First-principles data

magnesium gallium selenide Mg3Ga2Se6 (space group R3); HSE06 hybrid DFT; calculated bandgap: 2.4 eV
Na2TlPO4 (space group I-42m); HSE06 hybrid DFT; calculated bandgap: 4.8 eV
Cr(NH3)4(OH)Cl2·2H2O (space group P-1); HSE06 hybrid DFT; calculated bandgap: 5.6 eV
Ca2MgPN (space group P4/mmm); r2SCAN meta-GGA; calculated bandgap: 0.1 eV
Sc3TaN4 (space group Cmmm); HSE06 hybrid DFT; calculated bandgap: 0.0 eV
Ba2YRu0.25Ir0.75O6 (space group Fm-3m), random-alloy phase; HSE06 hybrid DFT; calculated bandgap: 1.3 eV
lithium cerium uranium sulfide Li3Ce2US6 (space group C2/m); HSE06 hybrid DFT; calculated bandgap: 1.0 eV
Li4CoF7 (space group Imm2); HSE06 hybrid DFT; calculated bandgap: 4.2 eV
Y2CuP2O (space group C2/m); HSE06 hybrid DFT; calculated bandgap: 0.4 eV
gold tin antimonide Au2SnSb (space group Pmmm); r2SCAN meta-GGA; calculated bandgap: 0.0 eV
cubic perovskite CsCaCl3, r2SCAN+rVV10 optimized structure; B3LYP; calculated bandgap: 7.2 eV
barium neptunium nitride Ba3NpN4 (space group Pmn21); HSE06 hybrid DFT; calculated bandgap: 1.6 eV
Ca2SeF2 (space group I4/mmm); HSE06 hybrid DFT; calculated bandgap: 3.7 eV
beryllium silver tin telluride BeAg2SnTe4 (space group I-42m); PBEsol+SOC; calculated bandgap: 0.0 eV
3R-MoSSe, -1.5% equibiaxial strain in (0001); GW (G0W0@HSE06) (remark: doubtful: the step to a band edge, which was taken from another method's bands, may not hold here); calculated bandgap: 1.5 eV [expt.: MoSSe (P3m1): band gap = 1.96 eV (film, 1 layer, 13 K, scanning tunnelling spectroscopy)]
titanium carbide Ti2C (space group Pnma), (100) surface, 19.8 Å thick layer; DFT-LDA; calculated bandgap: 0.0 eV